- intermetallic CuAl3 in #223: GGA-PBEsol (remark: without LO-TO splitting) ω_max(Γ) 519 1/cm
- intermetallic Ag5Al3 in #42: r²SCAN mean Bader basin volume V_Bader of Ag 19.1 Å^3, mean Bader basin volume V_Bader of Al 12.3 Å^3
- scandium indium oxide (Sc2In4O9) in #165: TASK computed E_g,dir^TASK − E_g,fund^TASK 0.11 eV
- AgBrCl2 in #166: r²SCAN+rVV10 shortest Br–Cl distance 2.42 angstrom, shortest Ag–Cl distance 2.71 angstrom
- α-NbO2 in #88, -1% biaxial strain in the (001) plane: MACE-MPA-0 (machine-learned potential) cell volume per atom 12.1 A^3/atom; vs measured: unstrained NbO2 (I41/a): volume 11.72 Å³/atom (diffraction)
- cesium tungsten sulfide (Cs2WS4) in #62, (100) surface, top layer CsS, then CsS2, from the bulk band edges: HSE surface ionization potential 5.66 eV
- magnesium zinc arsenide (Mg2ZnAs2) in #72, -1.5% uniaxial strain along [001]: r²SCAN lattice constant a 6.484 angstrom, lattice constant b 11.12 angstrom, cell parameter along the c axis 5.447 angstrom, mass per unit volume 4.464 g/cm^3, average nearest-neighbor distance ⟨d_NN⟩ 2.590 angstrom, minimum first-shell distance around As 2.534 angstrom
- Bi12CoO20 sillenite: r²SCAN+U and HSE06 frequency ω of the strongest infrared-active mode 305 1/cm, I_IR of the strongest band 5693 km/mol, infrared intensity sum 34719 km/mol, maximum polar-mode LO frequency ω_LO 639 1/cm
- RbTlWCl6 in P-31c: r²SCAN+U+rVV10 electric field gradient V_zz at Rb 2.72 ×10²¹ V/m², η of the EFG at Rb 0.00, magnitude of C_Q(Rb) 8.79 MHz, highest Rb NQR frequency 4.40 MHz, electric field gradient V_zz at Tl 6.85 ×10²¹ V/m², η of the EFG at Tl 0.00
- calcium magnesium nitride (CaMg2N2) in #164: PBEsol, on the structure from r²SCAN, of the electrons alone, at long wavelengths refractive index calculated with the PBEsol functional 2.410, optical birefringence from the PBEsol functional 0.096
- lanthanum telluride (LaTe3) in #63: r²SCAN+rVV10 magnetization M 0.00 μB/atom
- mercury zirconium fluoride (HgZrF6) in #148: r²SCAN (remark: doubtful: it relaxed to a cell whose proportions differ from the given one's by over 8%) softest optical mode frequency at q = 0 (negative if unstable) 76.65 1/cm, orientationally averaged electronic relative permittivity ε_r,∞ 2.432, direction-averaged n(0) 1.559, Δn (n_e − n_o) 0.043